First-principles data

## hexagonal Li₄HF₅ in #187
PBE results
calculated smallest valence-to-conduction band separation at the same k-point: 7.95 eV

## monoclinic ditellurium chloride (Te₂Cl) in #12
HSE06 results
calculated smallest valence-to-conduction band separation at the same k-point: 1.71 eV

## trigonal ScCuTe₂ in #156
HSE06 results
calculated smallest valence-to-conduction band separation at the same k-point: 1.50 eV

## tetragonal lithium rhenate(VII) (LiReO₄) in #88
HSE06 results
calculated smallest valence-to-conduction band separation at the same k-point: 5.19 eV

## ZrBrCl in Pm
r2SCAN+rVV10 results
calculated smallest valence-to-conduction band separation at the same k-point: 0.96 eV

## orthorhombic Ag₂K₂GeS₄ in #70
PBE results
calculated smallest valence-to-conduction band separation at the same k-point: 1.67 eV

## orthorhombic Ti₂NaN₃ in #36
r2SCAN+rVV10 results
calculated smallest valence-to-conduction band separation at the same k-point: 2.33 eV

## Hg7O6F2 in P-1
r2SCAN+D4 results
calculated smallest valence-to-conduction band separation at the same k-point: 1.55 eV

## tetragonal Ti₂TlF₇ in #139
HSE06 results
calculated smallest valence-to-conduction band separation at the same k-point: 3.62 eV

## Na2LiInAs2 in Ibam
HSE06 results
calculated smallest valence-to-conduction band separation at the same k-point: 1.26 eV

## trigonal HfHg₃Te₂F₆ in #164
HSE06 results
calculated smallest valence-to-conduction band separation at the same k-point: 3.49 eV

## Rb2AgPS4 in P-1
HSE06 results
calculated smallest valence-to-conduction band separation at the same k-point: 3.52 eV
measured: band gap = 2.6 eV (298 K, diffuse reflectance)

## tetragonal TiPd₂Te₂ in #122
HSE06 results
calculated smallest valence-to-conduction band separation at the same k-point: 0.91 eV

## orthorhombic CdReSrH₇ in #44
HSE06 results
calculated smallest valence-to-conduction band separation at the same k-point: 3.06 eV

## orthorhombic lead monosulfide (PbS) in #62
HSE06 results
calculated smallest valence-to-conduction band separation at the same k-point: 1.75 eV
measured: PbS (rocksalt, Fm-3m): smallest direct gap = 0.41 eV (300 K)

## orthorhombic magnesium germanium diphosphide (MgGeP₂) in #26
HSE06 results
calculated smallest valence-to-conduction band separation at the same k-point: 1.13 eV
D_calc: 2.99 g/cc
formation energy with respect to competing phases: 39 meV/atom
measured: MgGeP2 (sphalerite, F-43m): band gap = 2.0 eV, density = 2.92 g/cm³ (298 K, X-ray)